DFT results

With PBEsol, we obtain for tetragonal LaCoGeP [#129] a formation energy per atom of -0.82 eV/atom.
With HSE06, we obtain for tetragonal Li2BaSiO4 (lithium barium orthosilicate) [#121] (constrained to the Li2BaGeO4 lattice) a computed bandgap energy of 6.17 eV.
Calculations on Ca2CuO3 [Immm] with rev-vdW-DF2 yield a cell length a of 3.243 Å, a lattice parameter b of 3.802 Å and a cell parameter along the c axis of 12.110 Å. In the lab, it shows a = 3.259, b = 3.779, c = 12.239 Å (diffraction, on the paper's own axes).
Calculations on a neutral selenium-on-lead antisite defect (Se_{Pb}) in rhombohedral PbCdSeTe [#160] (supercell of 28 atoms) with LDA yield a computed max. energy gap near EF of 1.062 eV and a computed ε(lowest unoccupied) − ε(highest occupied) of 1.062 eV.
With r²SCAN, we obtain for BaMg2FeH8 [P-3m1] (at 300 K) a median phonon mean free path for heat conduction of 25 nm, a median vg of heat-carrying phonons of 3.0 km/s and a median τ of heat-carrying phonons of 11 ps.
Calculations on tetragonal BaMg2AuZn [#107] with r²SCAN yield a cell volume per atom of 25.5 Å3/atom.
Calculations on monoclinic PtAgCu3 [#8] with PBEsol yield a density of states within about 0.4 eV of the Fermi energy of 0.345 states/eV per atom.
With r2SCAN with HSE06 band edges, we obtain for an aluminum substitutional on silicon (Al_{Si}) in orthorhombic distrontium silicide a N_unpaired (q = +1) of 2, a N_unpaired (q = 0) of 1 and a N_unpaired (q = -1) of 0.00.
Calculations on cubic Sr2Ca6RhAg [#225] with r²SCAN yield a magnetic moment per atom of 0.08 μB per atom.
Calculations on a lithium substitutional on magnesium (Li_{Mg}) in monoclinic Mg3TeSe2 [#9] (at (0.03, 0.24, 0.5), Wyckoff 4a) with HSE06 (remark: further charges may be stable) yield a transition level ε(0/−) measured from the VBM of 0.65 eV and a transition level ε(0/−) measured down from the CBM of 2.60 eV.
Calculations on orthorhombic Zr2Cu3AgGe4 [#21] with r²SCAN yield a ρ of 7.940 g cm⁻³, an average nearest-neighbour interatomic distance of 2.523 Å, a cell length a of 5.447 Å, a lattice parameter b of 10.89 Å, a cell parameter along the c axis of 5.437 Å and an average distance from the Ge site to its 5 nearest neighbors of 2.445 Å.
With r2SCAN with HSE06 band edges, we obtain for an arsenic-on-sulfur antisite defect (As_{S}) in luzonite (Cu3AsS4) (Δμ at the growth limit of lowest defect ΔHf) (remark: further charges may be stable) a formation energy E_f of the defect with charge +1 for a Fermi level at the top of the valence band of 2.36 eV and a formation energy E_f of the defect with charge 0 for a Fermi level at the top of the valence band of 1.71 eV.
With r²SCAN, we obtain for Li2CdZrF8 [I-4] (at 300 K) a phonon thermal conductivity in the a direction inside one 100 nm grain of 2.3 W/(m K), an intragrain lattice thermal conductivity along b for a grain size of 100 nm of 2.3 W/(m K) and an intragrain lattice thermal conductivity along c for a grain size of 100 nm of 2.5 W/(m K).
Calculations on a strontium substitutional on silver (Sr_{Ag}) in tetragonal Ag3BiO3 [#80] (Wyckoff site 8b, x = 0.03, y = 0.59, z = 0.12, at equilibrium with the host's decomposition phases) with r2SCAN with HSE06 band edges (remark: further charges may be stable) yield a formation energy E_f of the defect with charge +1 for a Fermi level at the top of the valence band of 0.37 eV and a formation energy E_f of the defect with charge -1 for a Fermi level at the top of the valence band of 4.48 eV.
With r²SCAN, we obtain for monoclinic Ba2AgIn3 [#8] a NN Ag–In separation of 2.94 Å, an In–In nearest-neighbor distance of 3.02 Å, a NN Ba–In separation of 3.47 Å and a NN Ba–Ag separation of 3.52 Å.
With r2SCAN+U+rVV10, we obtain for monoclinic Cu2FeBr6 [#15] an EFG tensor eigenvalue Vzz for Cu of -5.87 ×10²¹ V/m², an EFG asymmetry (Cu) of 0.13, a magnitude of the Cu quadrupole coupling constant of 31.2 MHz, a max. NQR freq. (Cu) of 15.7 MHz, an EFG tensor eigenvalue Vzz for Fe of -1.49 ×10²¹ V/m² and an EFG asymmetry (Fe) of 0.98.